DFT results

r2SCAN+U run on ZnNiSnO4 (Imma) finished: energy above hull = 7 meV/atom, density = 6.39 g/cm³, formation energy with spin-orbit coupling = -1.693 eV/atom
r2SCAN+rVV10 run on C10H10N4O6 (Fdd2) finished: energy above hull = 453 meV/atom, cohesive energy = 4.75 eV/atom, density = 1.69 g/cm³
DFT-r2SCAN run on Pb2CrO5 (C2/m) finished: electron Frohlich coupling = 4.58, electron polaron binding = 158 meV, hole Frohlich coupling = 5.75, mean longitudinal polar phonon = 32 meV
DFT-r2SCAN run on Nb2V5BeSiB4 (P4/mcc) finished: theoretical band gap = 0.0 eV
DFT-r2SCAN run on Mg3V2O8 (Cmce), +1% biaxial strain in the (001) plane, other dimensions held finished: energy relative to the unstrained cell = 1.894 meV/atom, mean in-plane stress, positive in tension = 2.698 GPa
DFT-HSE06 run on RbAgCuTaTe4 (Ama2) finished: theoretical band gap = 1.8 eV
DFT-r2SCAN run on Sr2FeO3S (P4/nmm) finished: interband ε2 (0.5 eV) = 7.1, interband ε2 (0.75 eV) = 3.6, interband ε2 (1 eV) = 3.4, interband ε2 (1.25 eV) = 3.6, interband ε2 (1.5 eV) = 4.6, interband ε2 (2 eV) = 7.2
r2SCAN+rVV10 run on C7H12O4 (P-1) finished: energy above hull = 111 meV/atom, cohesive energy = 4.56 eV/atom, density = 1.46 g/cm³
r2SCAN with HSE06 band edges run on pyrite-type PtAs2, Te atom occupying an As lattice site, in the growth environment that most promotes this defect (remark: further charges may be stable) finished: formation energy with Fermi level at valence band top (charge +1) = 0.12 eV, formation energy with Fermi level at valence band top (charge 0) = 0.72 eV
r2SCAN+U run on Ni5O8 (R-3m) finished: gap slope with pressure = -10.2 meV/GPa, theoretical gap slope with log volume = 1.25 eV, theoretical least direct gap slope with log volume = 0.97 eV, log moment slope with log volume = 0.13, hydrostatic bulk modulus = 122 GPa
DFT-r2SCAN run on κ-Co3AlC finished: interband ε2 (0.5 eV) = 16, interband ε2 (0.75 eV) = 23, interband ε2 (1 eV) = 17, interband ε2 (1.25 eV) = 14, interband ε2 (1.5 eV) = 12, interband ε2 (2 eV) = 22
DFT-r2SCAN run on Y10RuGa3 (P63/mmc) finished: mean Bader basin volume (Y) = 21.9 Å³, mean Bader basin volume (Ru) = 36.9 Å³, mean Bader basin volume (Ga) = 36.4 Å³
DFT-r2SCAN run on Sc3MgRu2 (P4/mmm) finished: states at the Fermi level per eV per atom of its element (Sc 3d) = 0.57, states at the Fermi level per eV per atom of its element (Ru 4d) = 0.27
r2SCAN+U+rVV10 run on Bi2CoSnO6 (P21/c) finished: density = 8.75 g/cm³, energy above competing phases = 47 meV/atom
DFT-r2SCAN run on MnGa2S4 (C2/c) finished: theoretical least direct gap = 1.74 eV; vs experiment: MnGa2S4 (I-4): band gap = 3.75 eV (single crystal, along c, spectroscopic ellipsometry)
DFT-r2SCAN run on AgAlGeSe4 (I-4) (remark: signs depend on the cell's orientation) finished: second-harmonic coefficient (d14) = 40.9 pm/V, second-harmonic coefficient (d31) = -1.38 pm/V